r2SCAN meta-GGA predicts that Cs2Ni3S4 (P63/mmc, No. 194) has an average volume per atom of 25.1 A^3/atom.
PBE0@PBE predicts that cubic LaAlO3 (Pm-3m) (+3% uniaxial strain along [110]) has a calculated smallest direct gap of 5.689 eV. Measurements on unstrained LaAlO3 (R-3c) find a band gap of 5.6 eV (single crystal, optical measurement).